Computed values

Formula & Symmetry & Case & experiment & Method & Remark & Result \\
\hline
tetragonal Hf$_2$FePd & P4/mmm, no. 123 & - & - & DFT-r2SCAN & - & unscreened plasma frequency 4.21 eV; v$_F$,rms 4.58 ×10⁵ m/s; bulk resistivity × electron mean free path 13.5 ×10⁻¹⁶ Ω m²; ω$_p$,min 2.74 eV; maximum plasma energy ħω_p 4.78 eV; ρ$_{0λ}$ along the best axis 10.9 ×10⁻¹⁶ Ω m² \\
tetragonal Nb$_2$Ni$_9$Au & P4/mmm, no. 123 & - & - & DFT-r2SCAN & - & real part ε$_1$ of the complex permittivity for 633 nm light -4.3; imaginary permittivity ε″ at 633 nm 37 \\
monoclinic In$_2$GeS$_5$ & C2/m, no. 12 & - & - & r2SCAN+rVV10 & - & V/N 23 Å^3/atom \\
orthorhombic MgHfZnSn & Pmmm, no. 47 & - & - & DFT-r2SCAN & - & modulus of rigidity (G) 55.4 GPa; Young's modulus 138 GPa; Poisson's ratio σ 0.24; ρ 8.36 g/cm^3; bulk modulus 87.8 GPa; universal anisotropic index 0.10 \\
TaFeSi2 & Pbam & (021) surface & - & DFT-r2SCAN & - & work function 4.7 eV \\
Na8GeAs4 & Fd-3m & Na vacancy, site 16c at 0 0 0 & - & r2SCAN with HSE06 band edges & further charges may be stable & E$_{ZPL}$ (electron capture, initial charge 0) 0.32 eV; relaxation energy for electron capture in charge state 0 0.23 eV; average phonon energy ⟨ħω⟩ for electron trapping at a defect of charge 0 21 meV; S (Huang–Rhys, lower bound) for e⁻ capture at q = 0 11.0; classical barrier for electron capture by multiphonon emission at a center of charge 0 0.01 eV \\
Zr2Cu3Zn9 & Cmcm & - & - & DFT-r2SCAN & - & zirconium electric field gradient (V$_{zz}$) -1.00 ×10²¹ V/m²; EFG asymmetry parameter η at the Zr site 0.65; abs(C$_Q$) for Zr 4.26 MHz; highest NQR transition frequency for Zr 1.20 MHz \\
NiPd2Au & R-3m & - & - & DFT-r2SCAN & - & unscreened plasma energy of the conduction electrons 6.29 eV; minimum unscreened plasma energy over polarizations 5.26 eV; plasmonic figure of merit −ε′/ε″ at 633 nm 0.49; solar-weighted absorptance of an optically thick sample 31 %; T$_{lum}$ (film thickness 10 nm) 21 %; spectral width of the hyperbolic regime 0.00 eV \\
(10$\bar{1}$1)-oriented rhombohedral SnMo$_6$Se$_8$ surface & R$\bar{3}$, no. 148 & - & - & RPBE & - & adsorption energy of atomic oxygen at the GGA-RPBE level 0.70 eV \\
NbV2C & Cmcm & - & - & SevenNet-l3i5 (machine-learned potential) & without LO-TO splitting & ω$_{max}$(Γ) 520 cm-1 \\
orthorhombic molybdenum difluoride dioxide (MoO$_2$F$_2$) & Pmc2$_1$, no. 26 & - & - & DFT-r2SCAN & signs depend on the cell's orientation & SHG coefficient d$_{33}$ -12.2 pm/V; SHG coefficient d$_{31}$ -0.58 pm/V; SHG coefficient d$_{32}$ 0.31 pm/V \\
monoclinic Sc$_8$GaSn$_2$ & C2/m, no. 12 & - & - & DFT-r2SCAN & - & ρλ product along the least favorable axis 43.0 ×10⁻¹⁶ Ω m²; spin polarization of the current 10 % \\
amorphous Hf59La32Sr9 oxide & - & - & - & r2SCAN+rVV10 & a learned potential made the glass; this method failed its lab check; its conductivities tend to be low & κ$_{AF}$(600 K) 0.843 W/(m K) \\
tetragonal Zn$_4$TeSe$_2$S & I$\bar{4}$2m, no. 121 & - & - & DFT-r2SCAN & - & largest longitudinal piezoelectric stress constant 0.01 C/m2; longitudinal d$_{max}$ 0.2 pC/N; max. shear d coefficient 0.4 pC/N; magnitude of the hydrostatic piezoelectric coefficient d$_h$ 0.0 pC/N; maximum g$_{33}$ over all directions 1.8 mV m/N; maximum piezoelectric coupling k² for the thickness mode 0.0 % \\
Cu2RhCo4Ni & P4/mmm & - & - & rVV10 & - & longitudinal sound velocity v$_l$ (polycrystalline) 5.510 km/s; transverse sound velocity v$_t$ of the polycrystalline aggregate 2.768 km/s; elastic-constant Debye temperature T$_D$ 404.9 K \\
4H-silicon carbide & P6$_3$mc, no. 186 & +2.4% [11$\bar{2}$0] uniaxial strain & unstrained SiC (R3m): volume = 10.35 Å³/atom (diffraction) & GFN1-xTB (tight binding) & - & V/N 11 Å^3/atom \\
InGaS3 & P31c & - & - & r2SCAN+rVV10 & - & sliding energy barrier 0.46 meV/Å² \\
orthorhombic LaIr$_2$Zn$_5$ & Immm, no. 71 & - & - & DFT-r2SCAN & - & avg. Bader charge (La) 1.57 e; avg. Bader charge (Ir) -1.35 e; avg. Bader charge (Zn) 0.23 e \\
triclinic AcReO$_4$F$_2$ & P1, no. 1 & - & - & DFT-r2SCAN & - & E$_f$ -2.9 eV per atom \\
rhombohedral Na$_4$CrIr$_3$S$_8$ & R$\bar{3}$m, no. 166 & - & - & DFT-r2SCAN & - & Ir–S nearest-neighbor distance 2.39 angstrom; Cr–S nearest-neighbor distance 2.44 angstrom; Na–S nearest-neighbor distance 2.82 angstrom \\
orthorhombic LaNiCuIn$_5$ & Imm2, no. 44 & - & - & DFT-r2SCAN & - & per-atom electron population of the occupied Cu(3d) states 9.7; occupied Cu 3d band center relative to the Fermi level -3.56 eV; per-atom electron population of the occupied In(5s) states 1.1; occupied In 5s band center relative to the Fermi level -5.94 eV; per-atom electron population of the occupied In(5p) states 2.2; occupied In 5p band center relative to the Fermi level -3.49 eV \\
(2$\bar{1}$2)-oriented triclinic HgGa$_4$As$_4$Te surface & P1, no. 1 & - & - & r2SCAN+rVV10 & - & E$_{surf}$ 0.7 J/m² \\
A-site-ordered perovskite YMn3Al4O12 & - & at T = 600 K & - & r2SCAN+U & - & κ$_L$ 5.5 W/(m K); phonon thermal conductivity of the isotopically pure crystal 5.9 W/(m K); κ$_{ph}$ with boundary scattering for 100 nm grains 4.3 W/(m K); phononic thermal diffusivity 1.4 mm²/s; volumetric specific heat at constant volume 4.06 MJ/(m³ K); anharmonic linewidth/frequency (heat-capacity-weighted, %) 2.9 \\
hexagonal Y$_3$PtGa$_3$Sn$_2$ & P$\bar{6}$2m, no. 189 & - & - & DFT-r2SCAN & - & per-atom electron population of the occupied Y(4d) states 2.1; occupied Y 4d band center relative to the Fermi level -2.73 eV; per-atom electron population of the occupied Pt(5d) states 8.9; occupied Pt 5d band center relative to the Fermi level -4.15 eV; per-atom electron population of the occupied Ga(4s) states 1.1; occupied Ga 4s band center relative to the Fermi level -6.88 eV \\
tetragonal CsCaTlF$_4$ & I4mm, no. 107 & - & - & DFT-PBEsol & - & wavenumber of the lowest-lying optical phonon at the Brillouin zone centre (negative if imaginary) -67.19 cm-1; average high-frequency dielectric constant 2.760; orientationally averaged refractive index in the long-wavelength limit 1.661; birefringence (n$_e$ − n$_o$) 0.008 \\
AgScO$_2$(0001) (R$\bar{3}$m) with a SrNbO$_3$(100) (Pnma) overlayer & - & - & - & r2SCAN+rVV10 & this method failed a lab check: work of separation & work of separation 2.05 J/m² \\
CsCePdCl6 & C2 & - & - & r2SCAN+U & - & density of states effective mass for electrons 11 m₀; conduction band effective density of states N$_c$ at room temperature 9e+20 cm^-3; energy offset of the next same-spin conduction band 0.00 eV; hole DOS effective mass 24 m₀; valence-band effective DOS at room temperature 3e+21 cm^-3; energy offset ΔE to the next same-spin valence band 0.96 eV \\
triclinic titanium trichloride (TiCl$_3$) & P$\bar{1}$, no. 2 & - & TiCl3 (hexagonal): density = 2.64 g/cm³ (298 K) & r2SCAN+U+rVV10 & - & energy above the convex hull 0.0 meV/atom; ρ 2.66 g/cm^3 \\
(100)-oriented orthorhombic Au$_2$Al surface & Pnma, no. 62 & 10.2 Å thin film & - & DFT-r2SCAN & doubtful & mean density of states in a window of roughly ±0.2 eV centred on E$_F$ 0.325 states/eV per atom \\
trigonal In$_2$SeS$_2$ & P$\bar{3}$m1, no. 164 & n-type carriers & - & r2SCAN + SOC & The undoped crystal's own electrons and holes change the coefficient by 10 μV/K or more up to 10¹⁸ per cm³ at 600 K and up to 10¹⁹ at 900 K, and the second set's often at heavier doping and lower temperature too. Those values hang on the gap, and on giving electrons and holes the same relaxation time. r2SCAN usually makes a gap too narrow. HSE06 gives these bands a gap of 1.02 eV & Seebeck coefficient at 900 K and a carrier concentration of 1e+18 cm⁻³ -266 μV K⁻¹; Seebeck coefficient at 900 K and a carrier concentration of 1e+19 cm⁻³ -332 μV K⁻¹; Seebeck coefficient at 900 K and a carrier concentration of 1e+20 cm⁻³ -192 μV K⁻¹; Seebeck coefficient at 900 K and a carrier concentration of 1e+21 cm⁻³ -64 μV K⁻¹ \\
Cs3Cr2Cl7 & I4/mmm & - & - & DFT-r2SCAN & - & Curie point T$_c$ 379 K; magnetic transition temperature from mean-field theory (MFT) 681 K; Curie–Weiss θ 681 K \\
BiNiIO6 & P-31c & - & - & Boltzmann equation in the hybrid HSE06 & - & off-diagonal share of the lattice thermal conductivity at room temperature in an HSE06 BTE calculation 8.40 %; average fractional linewidth Γ/ω at room temperature from the HSE06 phonon BTE 1.67 % \\